Calculated properties

crystal & symmetry & theory & result & measured \\
\hline
CaCu4Al2 & I4/mmm & DFT-r2SCAN & modulus of rigidity (G) 50.5 GPa; E-modulus 130 GPa; Poisson coefficient 0.29; mass density 5.55 g cm⁻³; K 102 GPa; universal elastic anisotropy (A$_{U}$) 0.39 & - \\
C$_{20}$H$_{12}$FeN$_{8}$Pd & P$\bar{1}$, #2 & r²SCAN+rVV10 & modulus of rigidity (G) 12.7 GPa; E-modulus 32.7 GPa; Poisson coefficient 0.28; mass density 1.94 g cm⁻³; K 16.4 GPa; universal elastic anisotropy (A$_{U}$) 17 & - \\
CaBiO3 & P21/c & DFT-r2SCAN & modulus of rigidity (G) 55 GPa; E-modulus 145 GPa & - \\
Mn$_{5}$Si & Cmmm, #65 & DFT-r2SCAN & modulus of rigidity (G) 67.1 GPa; E-modulus 162 GPa; Poisson coefficient 0.21; mass density 6.35 g cm⁻³; K 91.3 GPa; universal elastic anisotropy (A$_{U}$) 1.4 & - \\
KPaV2O8 & No. 164 & DFT-r2SCAN & modulus of rigidity (G) 16.8 GPa; E-modulus 42.4 GPa; Poisson coefficient 0.26; mass density 3.83 g cm⁻³; K 25.2 GPa; universal elastic anisotropy (A$_{U}$) 2.0 & - \\
Ca$_{7}$NbSi$_{2}$N$_{9}$ & P2$_{1}$/m, #11 & DFT-r2SCAN & modulus of rigidity (G) 66.6 GPa; E-modulus 166 GPa; Poisson coefficient 0.24; mass density 3.46 g cm⁻³; K 107 GPa; universal elastic anisotropy (A$_{U}$) 0.34 & - \\
Cu$_{2}$CdSnTe$_{3}$Se & Cm, #8 & r²SCAN+rVV10 & modulus of rigidity (G) 20.5 GPa; E-modulus 54.7 GPa; Poisson coefficient 0.33; mass density 6.02 g cm⁻³; K 54.2 GPa; universal elastic anisotropy (A$_{U}$) 0.84 & - \\
Ta$_{2}$WIr & P4/mmm, #123 & DFT-r2SCAN & modulus of rigidity (G) 112 GPa; E-modulus 295 GPa; Poisson coefficient 0.32; mass density 18.7 g cm⁻³; K 277 GPa; universal elastic anisotropy (A$_{U}$) 0.13 & - \\
MnHfF$_{6}$ & R$\bar{3}$, #148 & r²SCAN+U & modulus of rigidity (G) 16.3 GPa; E-modulus 28.7 GPa; Poisson coefficient -0.12; mass density 4.45 g cm⁻³; K 4.6 GPa; universal elastic anisotropy (A$_{U}$) 6.1 & MnHfF6 (Fm-3m): density 4.25 g/cm³ (X-ray density, X-ray powder diffraction) \\
BiCuF$_{6}$ & R$\bar{3}$, #148 & DFT-r2SCAN & modulus of rigidity (G) 20.4 GPa; E-modulus 44.3 GPa; Poisson coefficient 0.08; mass density 5.60 g cm⁻³; K 14.1 GPa; universal elastic anisotropy (A$_{U}$) 6.1 & - \\
AuSn5Se4 & I4/mmm & r²SCAN+rVV10 & modulus of rigidity (G) 25 GPa; E-modulus 66 GPa & - \\
Ca$_{2}$Ir$_{5}$Si$_{4}$ & Fmmm, #69 & DFT-r2SCAN & modulus of rigidity (G) 69.1 GPa; E-modulus 180 GPa; Poisson coefficient 0.30; mass density 10.1 g cm⁻³; K 150 GPa & - \\
In3Al5O12 & Ia-3d & DFT-r2SCAN & modulus of rigidity (G) 95.0 GPa; E-modulus 243 GPa; Poisson coefficient 0.28; mass density 5.38 g cm⁻³; K 184 GPa; universal elastic anisotropy (A$_{U}$) 0.03 & - \\
CsMo$_{3}$Br$_{3}$Cl$_{4}$ & P$\bar{3}$1c, #163 & r²SCAN+U+rVV10 & modulus of rigidity (G) 6.7 GPa; E-modulus 17.3 GPa; Poisson coefficient 0.30; mass density 4.17 g cm⁻³; K 14.7 GPa; universal elastic anisotropy (A$_{U}$) 1.6 & - \\
Ca$_{3}$InN & Pm$\bar{3}$m, #221 & DFT-r2SCAN & modulus of rigidity (G) 38 GPa; E-modulus 93 GPa & - \\
Ca$_{2}$GeB$_{2}$O$_{7}$ & P$\bar{4}$2$_{1}$m, #113 & DFT-r2SCAN & modulus of rigidity (G) 83.9 GPa; E-modulus 211 GPa; Poisson coefficient 0.26; mass density 3.76 g cm⁻³; K 143 GPa; universal elastic anisotropy (A$_{U}$) 0.13 & - \\
MgHg2CdS4 & I-42m & r²SCAN+rVV10 & modulus of rigidity (G) 15 GPa; E-modulus 42 GPa & - \\
GeMoO4 & C2/m & r²SCAN+U & modulus of rigidity (G) 108 GPa; E-modulus 282 GPa & - \\
Ta$_{8}$CoSi$_{3}$ & P422, #89 & DFT-PBEsol & modulus of rigidity (G) 127 GPa; E-modulus 323 GPa & - \\
BaGeS2 & Pmc21 & r²SCAN+rVV10 & modulus of rigidity (G) 25.6 GPa; E-modulus 64.4 GPa; Poisson coefficient 0.26; mass density 4.38 g cm⁻³; K 44.6 GPa; universal elastic anisotropy (A$_{U}$) 0.47 & - \\
YSc$_{2}$ZnC & P4/mmm, #123 & DFT-r2SCAN & modulus of rigidity (G) 65.9 GPa; E-modulus 159 GPa; Poisson coefficient 0.21; mass density 4.29 g cm⁻³; K 90.4 GPa; universal elastic anisotropy (A$_{U}$) 0.11 & - \\
YSc$_{3}$Al$_{4}$ & Pmma, #51 & DFT-r2SCAN & modulus of rigidity (G) 48.9 GPa; E-modulus 121 GPa; Poisson coefficient 0.24; mass density 3.39 g cm⁻³; K 76.3 GPa; universal elastic anisotropy (A$_{U}$) 1.1 & - \\
LiCuIn2Se4 & I-4 & r²SCAN+rVV10 & modulus of rigidity (G) 18 GPa; E-modulus 49 GPa & - \\
Lu$_{7}$MgAl$_{7}$SiO$_{24}$ & P1, #1 & DFT-r2SCAN & modulus of rigidity (G) 128 GPa; E-modulus 321 GPa & - \\
La$_{2}$IrPtZn & P4/nmm, #129 & DFT-r2SCAN & modulus of rigidity (G) 24.8 GPa; E-modulus 67.2 GPa; Poisson coefficient 0.35; mass density 10.2 g cm⁻³; K 75.7 GPa; universal elastic anisotropy (A$_{U}$) 0.05 & - \\
Au$_{2}$AgGe & P4/mmm, #123 & DFT-r2SCAN & modulus of rigidity (G) 16.2 GPa; E-modulus 46.3 GPa; Poisson coefficient 0.43; mass density 13.4 g cm⁻³; K 112 GPa; universal elastic anisotropy (A$_{U}$) 3.8 & - \\
Y$_{6}$MnGe$_{2}$S$_{14}$ & P3, #143 & DFT-r2SCAN & modulus of rigidity (G) 30.3 GPa; E-modulus 78.6 GPa; Poisson coefficient 0.30; mass density 4.03 g cm⁻³; K 61.0 GPa; universal elastic anisotropy (A$_{U}$) 2.3 & Y6MnGe2S14 (hexagonal, P63): density 4.11 g/cm³ (calculated from X-ray cell) \\
MgTi$_{2}$O$_{5}$ & Cmc2$_{1}$, #36 & DFT-r2SCAN & modulus of rigidity (G) 76.2 GPa; E-modulus 200 GPa; Poisson coefficient 0.31; mass density 3.66 g cm⁻³; K 174 GPa; universal elastic anisotropy (A$_{U}$) 0.51 & MgTi2O5 (Cmcm): Young's modulus 250 GPa (298 K), density 3.58 g/cm³; MgTi2O5 (karrooite, pseudobrookite type, Cmcm): bulk modulus 165 GPa (ordered cations, isothermal, K' fixed at 4, high-pressure X-ray diffraction) \\
MgZrPdCu & F$\bar{4}$3m, #216 & DFT-r2SCAN & modulus of rigidity (G) 38.6 GPa; E-modulus 105 GPa; Poisson coefficient 0.35; mass density 7.07 g cm⁻³; K 120 GPa; universal elastic anisotropy (A$_{U}$) 0.24 & - \\
LaFeO3 & Imma & r²SCAN+U & modulus of rigidity (G) 77.1 GPa; E-modulus 202 GPa; Poisson coefficient 0.31; mass density 6.62 g cm⁻³; K 177 GPa; universal elastic anisotropy (A$_{U}$) 0.34 & LaFeO3 (Pnma): Young's modulus 213 GPa (ceramic), bulk modulus 172 GPa (high-pressure diffraction); LaFeO3 (orthorhombic, Pnma): density 6.63 g/cm³ \\
Sc$_{4}$Ir$_{3}$ & R$\bar{3}$m, #166 & r²SCAN+D4 & modulus of rigidity (G) 54 GPa; E-modulus 144 GPa & - \\
L12 Pd$_{3}$Au & - & DFT-r2SCAN & modulus of rigidity (G) 47.7 GPa; E-modulus 131 GPa; Poisson coefficient 0.37; mass density 13.8 g cm⁻³; K 174 GPa; universal elastic anisotropy (A$_{U}$) 1.5 & - \\